DFT results

## K<sub>2</sub>Na<sub>2</sub>OSe [#99], -0.8% (100) biaxial strain
DD-r²SCANH results
theoretical bandgap: 4.17 eV

## NaTbSeS [R3m]
DFT-HSE06 results
remark: 4f levels left out
theoretical bandgap: 2.80 eV

## VBO<sub>4</sub> [#141]
DFT-HSE06 results
theoretical bandgap: 2.39 eV

## Hf<sub>8</sub>NiGe<sub>3</sub> [#89]
PBEsol+DMFT results
theoretical bandgap: 0.00 eV

## AuCdAs [#156]
DFT-HSE06 results
remark: doubtful: it relaxed to a cell whose proportions differ from the given one's by over 8%
theoretical bandgap: 0.00 eV

## Sr<sub>2</sub>CaSbBr<sub>2</sub>Cl [#123]
HISS results
theoretical bandgap: 2.54 eV

## alpha′-Ag<sub>3</sub>In, shear strain of +5.4% between the [110] and [001] directions
DFT-HSE06 results
theoretical bandgap: 0.00 eV

## SrCaO2 [R-3m], -2% biaxial strain in the (0001) plane
DFT (LDA) results
theoretical bandgap: 3.24 eV

## Cu<sub>2</sub>ZnSi<sub>0.875</sub>Ge<sub>0.125</sub>S<sub>4</sub> [#31], random-alloy phase
DFT-HSE06 results
theoretical bandgap: 2.42 eV

## MnSeS [C2/m]
DFT-HSE06 results
theoretical bandgap: 0.00 eV

## AgCuAl [#40]
DFT-HSE06 results
theoretical bandgap: 0.00 eV

## Heusler YCu<sub>2</sub>In
DFT-HSE06 results
theoretical bandgap: 0.00 eV

## La3In2Al4 [C2/m]
DFT-r2SCAN results
theoretical bandgap: 0.00 eV

## RbAuBr<sub>2</sub>Cl [#139]
DFT-HSE06 results
theoretical bandgap: 0.59 eV

## delta-gallium monoselenide [#186], -1% uniaxial strain parallel to [1-100]
HSE06+D3(BJ) results
theoretical bandgap: 1.92 eV
lab value: GaSe (P63mc): band gap 2.3 eV (film, 3 layers, 77 K, scanning tunnelling spectroscopy)

## CaAg<sub>4</sub>Cl<sub>6</sub> [#8]
DFT-HSE06 results
theoretical bandgap: 3.17 eV

## TlMo<sub>2</sub>O<sub>2</sub>Cl<sub>7</sub> [#59]
DFT-HSE06 results
theoretical bandgap: 2.48 eV

## Ba<sub>5</sub>Bi<sub>2</sub>P [#15]
DFT-HSE06 results
theoretical bandgap: 0.00 eV

## orthorhombic BaCu<sub>2</sub>S<sub>2</sub>
DD-r²SCANH with spin-orbit coupling results
theoretical bandgap: 2.10 eV
lab value: band gap 2.3 eV (α)

## BeZnGe<sub>2</sub>As<sub>4</sub> [#82]
DFT-HSE06 results
theoretical bandgap: 1.30 eV

## Zr2PbC [P63/mmc]
DFT-HSE06 results
theoretical bandgap: 0.00 eV

## Li4Ca3Mn2N6 [C2/m]
DFT-HSE06 results
theoretical bandgap: 1.21 eV

## CaV<sub>2</sub>(PO<sub>4</sub>)<sub>2</sub> [#15]
DFT-HSE06 results
theoretical bandgap: 3.01 eV

## HfCo<sub>2</sub>Al [#139]
DFT-HSE06 results
theoretical bandgap: 0.00 eV

## Rb<sub>2</sub>TlSbO<sub>4</sub> [#82]
DFT-HSE06 results
theoretical bandgap: 3.68 eV

## sulvanite Cu3NbSe4 [P-43m]
DFT-HSE06 results
theoretical bandgap: 2.20 eV
lab value: band gap 2.13 eV (optical)

## AuInCrTe<sub>3</sub> [#63]
DFT-HSE06 results
theoretical bandgap: 0.00 eV

## NbTaMo<sub>4</sub> [#35]
DFT-PBEsol results
theoretical bandgap: 0.00 eV

## Pt<sub>3</sub>TeSe<sub>5</sub> [#146], 2D sheet, layer number N = 1
rVV10 results
theoretical bandgap: 1.09 eV

## ZnIn<sub>8</sub> [#139], (1 1 0)-oriented surface, 14.0 Å thin film
DFT-r2SCAN results
theoretical bandgap: 0.00 eV

## Sc<sub>3</sub>Ga<sub>2</sub>Al<sub>2</sub>N<sub>7</sub> [#160]
DFT-HSE06 results
theoretical bandgap: 1.81 eV

## β-lithium metastannate
DFT-HSE06 results
theoretical bandgap: 5.10 eV